DFT results

Q: What does r²SCAN+rVV10 shifted to the HSE06 gap give for PdSnS3 (C2/m)?
A: The real part of the refractive index for E ∥ a at 589 nm is 2.74, the RI (λ = 589 nm, ⊥ ab plane) is 3.09 and the refractive index n_b at 589 nm is 3.27.

Task: estimate the hybrid DFT (HSE06) result for Ga2Si2O7 (P21/c).
Answer: theoretical direct band gap 5.84 eV, volumetric mass density 4.21 g cm⁻³ and signed distance to the hull of all other phases (positive above) 41 meV atom⁻¹

Task: estimate the PET-OMat-S (machine-learned potential) result for Fe6ZnGe (P4/mmm).
Answer: compression modulus 138 GPa

Task: estimate the DFT (r2SCAN) result for Y3MgO (yttrium magnesium oxide) (Pm-3m).
Answer: root-mean-square displacement of Y along one axis at 298 K 0.085 Å, root-mean-square displacement of Mg along one axis at 298 K 0.092 Å and root-mean-square displacement of O along one axis at 298 K 0.084 Å

Q: What does r²SCAN+rVV10 give for La2YSnN (P4/mmm)?
A: The imaginary part of the dielectric constant due to interband transitions at 3 eV is 12 and the imaginary part of the dielectric constant due to interband transitions at 5 eV is 7.3.

Q: What does a hybrid's calculation of manganese's light (HSE06 ΔSCF on r²SCAN+U's structure, scaled to measurement) give for ZnSO4 (Pnma)?
A: The E_em(Mn²⁺) is 1.795 eV.

Task: estimate the DFT (r2SCAN) result for intermetallic Ag4Zn8Al (Pmm2).
Answer: Zn–Al nearest-neighbor distance 2.58 Å, closest Zn–Zn contact distance 2.62 Å, Ag–Zn nearest-neighbor distance 2.71 Å and closest Ag–Ag contact distance 2.78 Å

Task: estimate the DFT (r2SCAN) result for Ti3Te (titanium telluride) (I-4).
Answer: net spin moment 0.0 μB per atom

Q: What does DFT (r2SCAN) give for CsCl-type YTl (Pm-3m)?
A: The free-carrier plasma frequency is 4.35 eV, the Fermi velocity v_F (rms) is 5.40 ×10⁵ m/s and the product of electrical resistivity ρ and carrier mean free path λ is 18.7 ×10⁻¹⁶ Ω m².

Task: estimate the r²SCAN shifted to the HSE06 gap + spin-orbit coupling result for AgBiOSe (Pca21).
Answer: static index of refraction (electronic only) 3.32, high-frequency dielectric constant 11.0, optical constant n at 589 nm 4.25, optical birefringence (λ → ∞) 0.142, birefringence (λ = 589 nm) 0.167 and direct absorption onset at α = 1 μm⁻¹ 1.57 eV

Task: estimate the DFT (LDA) result for intermetallic SrIrNi (Imma) (+1.6% [100] uniaxial strain).
Answer: theoretical bandgap energy 0.0 eV

Task: estimate the DFT (r2SCAN) result for intermetallic CrMnPd6 (P4/mmm).
Answer: mean atoms-in-molecules (AIM) basin volume for Cr 10.7 Å³, mean atoms-in-molecules (AIM) basin volume for Mn 10.8 Å³ and mean atoms-in-molecules (AIM) basin volume for Pd 16.2 Å³